Nb2Pd3Se8 in Pbam, F on Se's site, site 4h at 0.07 0.38 0.5 | r2SCAN with HSE06 band edges | ZPL (h⁺ capture at q = 0) 0.67 eV | E<sub>rel</sub> (h⁺ capture at q = 0) 0.12 eV | average phonon energy ⟨ħω⟩ for hole trapping at a defect of charge 0 22 meV | lower-bound Huang-Rhys factor for capture of a hole by the defect with charge 0 5.5 | classical barrier for nonradiative hole capture in charge state 0 0.60 eV | photoluminescence peak energy for radiative recombination of a valence-band hole with the defect in charge state 0 0.54 eV
Li3RuO4 in P2/c | r²SCAN | atomic volume 8.9 A^3/atom [observed: volume = 8.96 Å³/atom (293 K, diffraction)]
melt-quenched amorphous W<sub>25</sub>O<sub>75</sub> (at.%), Re<sub>W</sub>, mean over sites | HSE06 (remark: this method failed its lab check; a learned potential made the glass) | (0/+1) donor level above the valence band 2.58 eV | (0/+1) donor level below the conduction band 1.19 eV | (−1/0) acceptor level above the valence band 3.30 eV | (−1/0) acceptor level below the conduction band 0.47 eV
MgHgS2 in R3m | PET-OMAD-S (machine-learned potential) | G<sub>H</sub> 15.28 GPa | Young's modulus (Voigt–Reuss–Hill average) 42.08 GPa | C11 84.01 GPa | C12 48.48 GPa | C13 41.17 GPa | C33 82.95 GPa
UK<sub>2</sub>Cl<sub>4</sub>F<sub>2</sub> in No. 2 | r2SCAN+U | computed E<sub>g</sub> (direct) 2.24 eV | computed band gap with SOC 1.99 eV
Ni<sub>4</sub>Mg<sub>2</sub>C in No. 141 | r²SCAN | worst-axis ρ<sub>0λ</sub> 47.4 ×10⁻¹⁶ Ω m²
Al<sub>5</sub>LiTe<sub>4</sub> in No. 82, neutral V<sub>Li</sub>, Li-rich | r2SCAN+rVV10 | E<sub>form</sub> 2.11 eV
C<sub>10</sub>H<sub>18</sub>O<sub>4</sub>Pb in No. 2, electrons as charge carriers | HSE06 + SOC (remark: The electrons are so heavy that they may hop rather than move in bands, which the calculation assumes) | maximum S²σ/τ at 300 K 3.4 ×10¹⁰ W/(m K² s) | maximum S²σ/τ at 600 K 4.3 ×10¹⁰ W/(m K² s) | maximum S²σ/τ at 900 K 4.6 ×10¹⁰ W/(m K² s)
Mg3V2O8 in R-3m, holes | HSE06 + SOC | maximum S²σ/τ at 300 K 25 ×10¹⁰ W/(m K² s) | maximum S²σ/τ at 600 K 37 ×10¹⁰ W/(m K² s) | maximum S²σ/τ at 900 K 43 ×10¹⁰ W/(m K² s)
AuPtNb in No. 63 | PBEsol | N(E) within ~0.2 eV of E<sub>F</sub> 0.579 states/eV per atom | G<sub>H</sub> 89.47 GPa | Young's modulus (Voigt–Reuss–Hill average) 238.2 GPa | isotropic Poisson ratio (VRH) 0.331 | polycrystalline longitudinal sound velocity 4.613 km/s | polycrystalline transverse sound velocity 2.317 km/s
BaTi<sub>2</sub>O<sub>5</sub> (barium dititanate) in No. 64 | r2SCAN, harmonic | lowest optical phonon frequency ω<sub>opt</sub>(Γ) in r2SCAN (< 0 if imaginary) 51 cm^-1 | ω<sub>max</sub>(Γ) (r2SCAN, no LO-TO splitting) 894 cm^-1 | min. cell-doubling phonon freq. (r2SCAN, imaginary as negative) 30 cm^-1 | r²SCAN minimum phonon frequency (negative if imaginary, otherwise set to 0) 0 cm^-1 | highest lattice vibrational frequency from the r2SCAN meta-GGA 894 cm^-1 | avg. phonon freq. (DFT, r2SCAN) 348 cm^-1 [observed: BaTi2O5 (C2): highest zone-centre phonon = 881.5 cm⁻¹ (confocal Raman)]
Fe3CoPd2 in P2/m | r²SCAN | N(E) within ~0.4 eV of E<sub>F</sub> 0.514 states/eV per atom | spin polarization around the Fermi energy -52.39 % | largest on-site spin moment 3.108 Bohr magnetons
LaCrO3 in R-3c | r2SCAN+U and HSE06 | static dielectric constant ε<sub>0</sub> 24.6
La2MnAgAs2O2 in P-4m2, at 600 K | r²SCAN | phonon frequency below which 50% of the heat is carried 60 cm^-1 | phonon frequency below which 90% of the heat is carried 355 cm^-1
CuFeKO8P2 in P2_1/c | r2SCAN+U | P–O nearest-neighbor distance 1.51 angstrom | Cu–O nearest-neighbor distance 1.91 angstrom | Fe–O nearest-neighbor distance 1.95 angstrom | K–O nearest-neighbor distance 2.76 angstrom
Na<sub>2</sub>Zn<sub>3</sub>Se<sub>4</sub>O<sub>12</sub> in No. 15 | r²SCAN | effective mass of holes at 6° to the a-axis 2.1 m_e | m<sub>h</sub>* along b 5.1 m_e | hole effective mass at 6° from the normal to the ab plane 11 m_e
Li<sub>3</sub>SbS<sub>4</sub> (lithium thioantimonate) in No. 215, -0.5% biaxial strain in the (001) plane | SCAN+rVV10 | energy difference ΔE with respect to the unstrained lattice 0.222 meV per atom | average in-plane stress (tensile positive) -0.248 GPa
In<sub>2</sub>Rb<sub>3</sub>CsBr<sub>6</sub> in No. 12 | r²SCAN | r²SCAN bandgap excluding SOC 3.37 eV
AlIn<sub>2</sub>Ca<sub>8</sub> in No. 71 | r²SCAN | atomic volume 32.6 A^3/atom
SnBa<sub>4</sub>Sb<sub>4</sub> in No. 137 | r2SCAN+rVV10 (remark: without LO-TO splitting) | highest phonon wavenumber at q = 0 (without LO–TO splitting) 176 cm^-1
Al<sub>4</sub>Y<sub>3</sub>Si<sub>6</sub> in No. 164 | r²SCAN | plasma frequency 3.90 eV | rms Fermi velocity ⟨v_F²⟩^(1/2) 6.36 ×10⁵ m/s | interconnect figure of merit ρλ 23.1 ×10⁻¹⁶ Ω m² | lowest Drude plasma frequency 1.47 eV | largest principal plasma frequency 4.66 eV | electrical resistivity times electron mean free path (ρ·λ) for transport along the best axis 16.7 ×10⁻¹⁶ Ω m²
Ti<sub>2</sub>NiHfSi<sub>4</sub> in No. 6 | HISS+SOC | computed E<sub>g</sub> 0.00 eV
NbSnTiO<sub>6</sub> in No. 163 | r2SCAN+U | D(E<sub>F</sub>) 0.20 per eV per atom
CaSrAs<sub>2</sub>O<sub>7</sub> in No. 2 | r²SCAN | average Bader charge of Sr 1.70 e | average Bader charge of Ca 1.65 e | average Bader charge of As 2.82 e | average Bader charge of O -1.28 e